Q: What does r²SCAN give for monoclinic Zr2TaC2 [C2/c, #15]?
A: The incompressibility is 190 GPa.

Task: estimate the r²SCAN+rVV10 result for monoclinic La6Bi5Se [C2/m, #12].
Answer: incompressibility 56 GPa

Task: estimate the r²SCAN+rVV10 result for monoclinic Sb4Se5S [P2_1, #4].
Answer: incompressibility 20 GPa

Q: What does r²SCAN+rVV10 give for cubic Y2InTe4 [Fd-3m, #227]?
A: The incompressibility is 38 GPa.

Q: What does r²SCAN give for monoclinic Ni2GeSi [P2_1/m, #11]?
A: The incompressibility is 163 GPa.

Q: What does r²SCAN give for orthorhombic IrGa2Al [Cmcm, #63]?
A: The incompressibility is 130 GPa.

Q: What does r²SCAN give for trigonal Zr30BeIn4CBi18 [P31m, #157]?
A: The incompressibility is 100 GPa.

Q: What does r²SCAN give for monoclinic Ir2O2F3 [C2/c, #15]?
A: The incompressibility is 144 GPa.

Q: What does r²SCAN+U give for LiNbO3-type FeScO3 [R3c, #161]?
A: The incompressibility is 195 GPa.

Q: What does r²SCAN give for orthorhombic Ti6CuAl5 [Cmmm, #65]?
A: The incompressibility is 117 GPa.

Task: estimate the r²SCAN result for tetragonal CaLa2S2F4 [I4/mmm, #139].
Answer: incompressibility 95 GPa

Task: estimate the r²SCAN+U result for orthorhombic Ba3Cr2TaO9 [Ama2, #40].
Answer: incompressibility 149 GPa

Task: estimate the LDA result for LiN3 [C2/m].
Answer: incompressibility 49 GPa
Experiment gives LiN3 (C2/m) a bulk modulus of 19.1 GPa (equation of state).

Task: estimate the r²SCAN result for tetragonal CaMnIrSi2 [I-4m2, #119].
Answer: incompressibility 124 GPa

Q: What does PET-MAD-S 1.6+D3(BJ) (machine-learned potential) give for RbAgCdTe2 [I-4m2]?
A: The incompressibility is 25 GPa.

Task: estimate the PBEsol result for monoclinic SrScTe3 [C2/m, #12].
Answer: incompressibility 28 GPa